K6HgO2 (P-31m); r²SCAN+rVV10; mean Bader basin volume (K): 29.2 Å³; mean Bader basin volume (Hg): 96.0 Å³; mean Bader basin volume (O): 24.1 Å³
Ba3Al2Sn4 (No. 12); r2SCAN meta-GGA; absorption of a small sphere in water (400 to 700 nm): 10 μm²/μm³; absorption of a small sphere in water (700 to 1350 nm): 3.3 μm²/μm³
Sc5Ni2Ag (No. 140); r2SCAN meta-GGA; net moment: 0.07 μB/atom
Ag2Zn0.5Fe0.5SiS4 (No. 7), random solid solution; HSE06 hybrid DFT; calculated band gap: 2.90 eV
WMoS3Te (No. 6); r²SCAN+D3(BJ); volume: 20.0 Å³/atom
Ta2NbMo5 (I4/mmm); r2SCAN meta-GGA; absorption of a small sphere in water (400 to 700 nm): 11 μm²/μm³; absorption of a small sphere in water (700 to 1350 nm): 3.9 μm²/μm³
C8H8BiCl3N4 (No. 2); r²SCAN+rVV10; elastic constant (C44): 7.5 GPa; elastic constant (C55): 8.1 GPa; elastic constant (C66): 9.0 GPa; elastic constant (C14): -1.7 GPa; elastic constant (C15): -4.4 GPa; elastic constant (C16): -4.2 GPa
NbVW (Imma), neutral W vacancy, 36-atom cell, from the pure elements; SOGGA11 (remark: doubtful: it includes the strain energy of another functional's geometry); defect formation energy: 2.78 eV
Y2NiCoO6 (P21/c); r²SCAN+U; elastic constant (C11): 283 GPa; elastic constant (C12): 157 GPa; elastic constant (C13): 127 GPa; elastic constant (C22): 270 GPa; elastic constant (C23): 149 GPa; elastic constant (C33): 308 GPa
Sr2Ga (No. 12); r²SCAN+rVV10; barrier to sliding: 6.30 meV/Å²; barrier to sliding, at the harder gap if there are two: 6.30 meV/Å²
Ca2PdAu3Cd2 (No. 156), on the lattice of Ca2PdAu3In2; vdW-DF3-opt2; density of states within about 0.2 eV of the Fermi level: 0.369 states/eV per atom
KZn4(BO3)3 (P2/c); vdW-DF-cx; energy of formation: -2.00 eV/atom
C4H5NO4S (No. 2), +4.5% biaxial strain in the (001) plane; PET-OMat-S+D3(BJ) (machine-learned potential); volume: 10.6 Å³/atom; vs measured: unstrained C4H5NO4S (P-1): volume = 10.29 Å³/atom (150 K, diffraction)
CoPt15Zn4 (P4/mmm); r2SCAN meta-GGA; states at the Fermi level: 0.83 per eV per atom
Ag2GaAlO4 (No. 164), (10-10) facet; r2SCAN meta-GGA; surface ionization energy: 5.48 eV
La2O3 (No. 167), free holes; HSE06 + SOC; Seebeck coefficient at 600 K (doping 1e+18 per cm³): 801 μV/K; Seebeck coefficient at 600 K (doping 1e+19 per cm³): 602 μV/K; Seebeck coefficient at 600 K (doping 1e+20 per cm³): 404 μV/K; Seebeck coefficient at 600 K (doping 1e+21 per cm³): 209 μV/K
C8H16HgMnN12S8 (No. 82); r²SCAN+rVV10; gap slope with pressure: -21.2 meV/GPa; calculated gap slope with log volume: 0.27 eV; calculated least direct gap slope with log volume: 0.23 eV; log moment slope with log volume: 0.03; hydrostatic bulk modulus: 12.5 GPa
Mg2HfZr4 (No. 65); r2SCAN meta-GGA; interband ε2 (0.5 eV): 90; interband ε2 (0.75 eV): 75; interband ε2 (1 eV): 58; interband ε2 (1.25 eV): 40; interband ε2 (1.5 eV): 29; interband ε2 (2 eV): 21
Ca4GeS5 (No. 79); r2SCAN meta-GGA (remark: without LO-TO splitting); top optical phonon: 258 cm-1
Ba2Y2O5 (No. 12), native oxygen interstitial, in the growth that favours it most; r²SCAN with HSE06 band edges (remark: further charges may be stable); formation energy with Fermi level at valence band top (charge 0): 1.46 eV; formation energy with Fermi level at valence band top (charge -1): 3.16 eV; formation energy with Fermi level at valence band top (charge -2): 5.16 eV
Mo2Zn9Ga3 (No. 164); r2SCAN meta-GGA (remark: metallic, and in good metals electrons carry most of the heat); electronic thermal conductivity by Wiedemann Franz at 300 K: 28 W/(m K); bulk over shear modulus: 1.93; longitudinal sound speed: 5.10 km/s; transverse sound speed: 2.83 km/s; mean sound speed: 3.15 km/s; Debye temperature: 373 K; minimum lattice thermal conductivity: 0.95 W/(m K)
ScTaFe2 (No. 225), (311) facet; r2SCAN meta-GGA; work function: 3.55 eV
AlTaO4 (Pbcn), Tm on Ta's site; r²SCAN with HSE06 band edges (remark: further charges may be stable; 4f levels left out); transition level above valence band (-1/-2): 1.44 eV; transition level below conduction band (-1/-2): 3.52 eV
Au6GaGe2 (No. 12); r2SCAN meta-GGA; quadrupole coupling size (Ge): 5.65 MHz; highest NQR line (Ge): 0.938 MHz
Sr2Pd3PtAs4 (P-4m2); r2SCAN meta-GGA; electrons per atom (filled shells, Pd 4d): 9.3; band centre from the Fermi level (filled shells, Pd 4d): -3.45 eV; electrons per atom (filled shells, Pt 5d): 9.1; band centre from the Fermi level (filled shells, Pt 5d): -3.39 eV; electrons per atom (filled shells, As 4s): 1.7; band centre from the Fermi level (filled shells, As 4s): -11.35 eV
TbB4 (No. 127); r2SCAN meta-GGA; isotropic shear modulus: 154 GPa; isotropic Young's modulus: 362 GPa; isotropic Poisson's ratio: 0.177; elastic constant C11: 466 GPa; elastic constant C12: 75.7 GPa; elastic constant C13: 34.6 GPa
PbZrCl6 (No. 12); r²SCAN shifted to the HSE06 gap + SOC; refractive index at long wavelengths: 2.00; electronic permittivity: 4.02; refractive index at 589 nm: 2.08; birefringence at long wavelengths: 0.162; birefringence at 589 nm: 0.204; Abbe number: 16
melt-quenched amorphous Ge22As14Te11Se53; r²SCAN with HSE06's shift (remark: a learned potential made the glass); refractive index at 1550 nm: 2.718
tetragonal AlGaAs2(112) [zincblende (110)] deposited on cubic Ba2MgWO6(110); r²SCAN+rVV10; work of separation: 0.971 J/m²; shortest distance across: 1.80 Å; interface dipole: 1.63 eV
Al0.6875Ga0.3125As0.3125Sb0.6875/In0.5Al0.5As0.625Sb0.375 on In0.875Ga0.125As(001); HSE06 + SOC; electron barrier from the first layer into the second: -0.472 eV; hole barrier from the first layer into the second: 0.130 eV; calculated first layer's gap: 1.395 eV; calculated second layer's gap: 1.053 eV
ZrRh4Sn6 (I-42m); r2SCAN meta-GGA; mean Bader basin volume (Zr): 17.3 Å³; mean Bader basin volume (Rh): 20.1 Å³; mean Bader basin volume (Sn): 21.7 Å³
YAgZnF6 (No. 163); r2SCAN meta-GGA; mean electron mass: 0.56 m_e